C20H16FeN6O10 (P-1, no. 2) | r²SCAN+rVV10 | mean electron mass 4.70 m_e
MgPdCuSn (F-43m, no. 216) | r2SCAN meta-GGA | volume 16.3 Å³/atom
PtSnGe (F-43m, no. 216) | r2SCAN meta-GGA | absorption of a small sphere in water (400 to 700 nm) 14 μm²/μm³ | absorption of a small sphere in water (700 to 1350 nm) 5.9 μm²/μm³
CeB2C (R-3m, no. 166) | r2SCAN meta-GGA | vibrational free energy (50 K) 91 meV/atom | vibrational free energy (100 K) 90 meV/atom | vibrational free energy (200 K) 83 meV/atom | vibrational free energy (298 K) 70 meV/atom | vibrational free energy (600 K) -2 meV/atom | vibrational free energy (1000 K) -149 meV/atom
AlBN2 (Cm) | HSE06+BSE | binding energy of the lowest direct exciton 0.588 eV | refractive index at 589 nm with excitons 2.297
Mo3CrGa2C2 (P3m1, no. 156) | r2SCAN meta-GGA | electrons per atom (filled shells, Ga 4p) 2.1 | band centre from the Fermi level (filled shells, Ga 4p) -3.56 eV | electrons per atom (filled shells, C 2p) 3.1 | band centre from the Fermi level (filled shells, C 2p) -5.34 eV
Rb2ZnSiTe4 (I-42m) | r²SCAN+rVV10 | energy above hull 0.0 meV/atom | cohesive energy 3.01 eV/atom | density 4.86 g/cm³ | formation energy with spin-orbit coupling -0.736 eV/atom
bunsenite (NiO) | r2SCAN meta-GGA | density 6.88 g/cm³ | energy above competing phases -60 meV/atom | cohesive energy 4.91 eV/atom; vs experiment: density = 6.67 g/cm³ (cubic, 298 K), cohesive energy = 4.7237 eV per atom (cubic, 0 K)
LaPdAu2 (Cmcm, no. 63) | r2SCAN meta-GGA | field gradient Vzz (La) 5.23 ×10²¹ V/m² | quadrupole coupling size (La) 26.1 MHz | highest NQR line (La) 5.56 MHz | field gradient Vzz (Pd) 11.2 ×10²¹ V/m² | field gradient's asymmetry (Pd) 0.42
Au(100) (Fm-3m)/NdSF(001) (P4/nmm) | r²SCAN+rVV10 with HSE06 band edges (remark: this method failed a lab check: a barrier's change between two metals on one substrate; 4f levels left out) | electron barrier 0.0610 eV | hole barrier 1.99 eV
DyIr3B2 (P6/mmm, no. 191) | r2SCAN meta-GGA | interband ε2 (0.5 eV) 53 | interband ε2 (0.75 eV) 42 | interband ε2 (1 eV) 24 | interband ε2 (1.25 eV) 21 | interband ε2 (1.5 eV) 19 | interband ε2 (2 eV) 18
In4Al2P3Sb2As (R3, no. 146), under biaxial strain of -2.25% in the (10-10) plane, other dimensions fixed | DFT (PBEsol) | energy relative to the unstrained cell 12.14 meV/atom | mean in-plane stress, positive in tension -3.342 GPa
LaMg9Zn2 (I41/amd, no. 141) | r2SCAN meta-GGA | energy of formation -0.12 eV/atom
BiCuPdSe3 (P212121), interstitial Se, in the growth that favours it most | r²SCAN with HSE06 band edges | formation energy with Fermi level in mid gap 1.89 eV
CuVO3 (Im-3, no. 204) | BEEF-vdW | calculated band gap 0.00 eV
fcc YH2 | r²SCAN0 | energy of formation -0.82 eV/atom; vs experiment: formation enthalpy = -219.6 kJ/mol (quoted from Khatamian and Manchester's Y-H assessment)
In3Ga4BN8 (P3m1, no. 156) | DFT (PBEsol) | calculated band gap 0.30 eV
Au2BrCl3 (P-1), (01-2) surface | r²SCAN+rVV10 | surface energy 0.24 J/m2
ordered Ge0.125Si0.875C (P-4m2, no. 115) | r2SCAN meta-GGA | lowest optical phonon at the zone centre (negative if imaginary) 140.3 cm⁻¹ | mean lattice thermal conductivity at 300 K 221.6 W/(m K) | lattice thermal conductivity across the c axis at 300 K 262.6 W/(m K) | lattice thermal conductivity along the c axis at 300 K 139.8 W/(m K) | mean lattice thermal conductivity at 300 K with a single isotope of each element 271.7 W/(m K)
KZrS2 (R-3m) | r2SCAN meta-GGA | states at the Fermi level per eV per atom of its element (Zr 4d) 1.28 | states at the Fermi level per eV per atom of its element (S 3p) 0.11
TiFe4In (F-43m, no. 216), tungsten incorporated on the titanium sublattice (W_Ti), substituted fraction x = 1/4 | rVV10 (remark: doubtful) | density of states within about 0.4 eV of the Fermi level 0.843 states/eV per atom | spin polarisation near the Fermi level -3.07 % | net spin moment of the cell 25.59 μB | largest spin moment on one atom 1.886 μB
CsRbHfCl6 (P-31c, no. 163) | r²SCAN+rVV10 shifted to the HSE06 gap | onset of direct absorption at 1 per μm 5.69 eV | calculated onset above band gap 0.03 eV | onset of direct absorption at 10 per μm 5.75 eV | direct absorption at 589 nm 0.00 per μm | efficiency of an ideal solar cell 0.5 μm thick by direct absorption 0.0 %
Co3Ir2Si5 (P4/mmm, no. 123) | LDA+SOC | density of states within about 0.2 eV of the Fermi level 0.721 states/eV per atom | largest spin moment on one atom 0.178 μB | largest orbital moment on one atom, in size 0.005 μB
Ti2O(PO4)2·H2O (P21, no. 4) | r2SCAN meta-GGA | electron mass (at 5° from c) 11 m_e | electron mass (at 5° from the normal to the bc plane) 23 m_e | electron mass (along b) 26 m_e
Sb(0001) (R-3m) deposited on BaSiN2(010) (Cmce) | r²SCAN+rVV10 (remark: this method failed a lab check: work of separation) | work of separation 0.48 J/m²
WTe2/HfSeS vdW heterojunction | r²SCAN+rVV10 (remark: unreliable, as it has next to no gap) | binding energy 15.59 meV/Å² | spacing 3.581 Å | interface dipole -0.138 eV
defect chalcopyrite ZnGa2Se4 (I-4), Ga vacancy, site 2b at 0 0 0.5 | HSE06 hybrid DFT (remark: further charges may be stable) | transition level above valence band (-1/-2) 1.32 eV | transition level below conduction band (-1/-2) 1.19 eV | transition level above valence band (-2/-3) 1.70 eV | transition level below conduction band (-2/-3) 0.82 eV
ScRh2Ge (I4/mmm, no. 139), (001)-oriented surface, half a plane of Rh termination above ScGe | r2SCAN meta-GGA | outer atoms move out from slab middle (Rh) -0.33 Å
Ta2Ru (I4/mmm), (103) surface | DFT (PBEsol) | work function 4.58 eV
non-crystalline Hf0.67Si0.27Ti0.06O2 | r²SCAN+rVV10 (remark: a learned potential made the glass) | Cahill-Pohl minimum thermal conductivity at 300 K 0.90 W/(m K) | Cahill-Pohl minimum thermal conductivity at high temperature 0.99 W/(m K) | longitudinal speed of sound 4.68 km/s | transverse speed of sound 2.52 km/s
non-crystalline hafnium aluminum lanthanum oxynitride (Al/(Hf+Al+La) = 0.25, La/(Hf+Al+La) = 0.25, N/(N+O) = 0.11) | r²SCAN+rVV10 (remark: a learned potential made the glass) | mean Born charge (Al) 2.87 e | mean Born charge (Hf) 4.73 e | mean Born charge (La) 4.19 e | mean Born charge (N) -2.88 e | mean Born charge (O) -2.43 e
AcBeThN3 (P21/m, no. 11) | r²SCAN + SOC | valence spin splitting 0.00 meV | valence spin splitting coefficient α 0.00 eV Å | conduction spin splitting 0.00 meV | conduction spin splitting coefficient α 0.00 eV Å